First-principles data

Q: What does DFT-r2SCAN give for Sn3Pd12Cr (space group P4/mmm)?
A: The volume is 16 Å³ per atom.

Q: What does DFT-r2SCAN give for Zn3Fe2Ce (space group P6/mmm) (remark: doubtful)?
A: The volume is 16 Å³ per atom.

Q: What does DFT-r2SCAN give for Al3NiIn3Ge2 (space group P-62m)?
A: The volume is 19 Å³ per atom.

Q: What does r²SCAN+rVV10 give for GeSi2As3 (space group C2/m)?
A: The volume is 23 Å³ per atom.

Task: estimate the DFT-HSE06 result for Ti6C3N2 (space group C2/m).
Answer: volume 11 Å³ per atom

Task: estimate the DFT-PBEsol result for Ru3UB2 (space group P6/mmm).
Answer: volume 13 Å³ per atom
In the lab, it shows a volume of 12.81 Å³/atom (diffraction).

Task: estimate the DFT-PBEsol result for ZnPt2Si2 (space group C2/m).
Answer: volume 16 Å³ per atom

Q: What does MACE-MPA-0 (machine-learned potential) give for lead telluride (space group P63/mmc)?
A: The volume is 45 Å³ per atom.
In experiments on PbTe (Fm-3m), the volume is 33.36 Å³/atom (120 K, diffraction).

Task: estimate the PET-OMat-S (machine-learned potential) result for Pd2Cr (space group P21/m) (biaxially strained by -2.4% in the (001) plane).
Answer: volume 15 Å³ per atom

Q: What does r²SCAN+D3(BJ)-ATM give for ordered AlSb0.25As0.75 (space group P21)?
A: The volume is 22 Å³ per atom.

Q: What does optPBE-vdW give for Sn7S2Se2Te3 (space group C2/m)?
A: The volume is 30 Å³ per atom.

Q: What does DFT-r2SCAN give for β-tungsten monoboride (space group Cmcm)?
A: The volume is 10 Å³ per atom.
As measured, WB (I41/amd) has a volume of 10.27 Å³/atom (diffraction).

Q: What does DFT-HSE06 give for CuRb2P (space group Cmcm)?
A: The volume is 30 Å³ per atom.

Task: estimate the PET-OMat-S (machine-learned potential) result for InCd2LiSe4 (space group I-42m) (biaxially strained by +1.5% in the (001) plane).
Answer: volume 29 Å³ per atom

Q: What does DFT-r2SCAN give for ZrFe2P2 (space group I4/mmm)?
A: The volume is 13 Å³ per atom.

Task: estimate the DFT-PBEsol result for RhNaCs2F6 (space group Fm-3m) (biaxially strained by +4.5% in the (001) plane).
Answer: volume 17 Å³ per atom

Q: What does PET-OMAD-S (machine-learned potential) give for TlCsBr2 (space group R-3m)?
A: The volume is 40 Å³ per atom.

Task: estimate the r²SCAN+rVV10 result for C3H7CdNO6 (space group Pna21).
Answer: volume 10 Å³ per atom
Experimentally, it has a volume of 10.01 Å³/atom (100 K, diffraction).

Q: What does r²SCAN+rVV10 give for sulvanite (VCu3S4)?
A: The volume is 19 Å³ per atom.
In the lab, it shows a volume of 19.59 Å³/atom (diffraction).

Q: What does DFT-r2SCAN give for TaHf2NaN4 (space group P63/mmc)?
A: The volume is 12 Å³ per atom.

Q: What does r²SCAN+U+rVV10 give for C7H13FeNO9 (space group P-1)?
A: The volume is 9 Å³ per atom.

Task: estimate the rVV10 result for PbSnGe2Te6 (space group P312).
Answer: volume 34 Å³ per atom

Task: estimate the DFT-r2SCAN result for PtLaSr2Ba (space group P4/mmm).
Answer: volume 44 Å³ per atom

Task: estimate the DFT-r2SCAN result for Al3Zn3Sc2 (space group Pm).
Answer: volume 17 Å³ per atom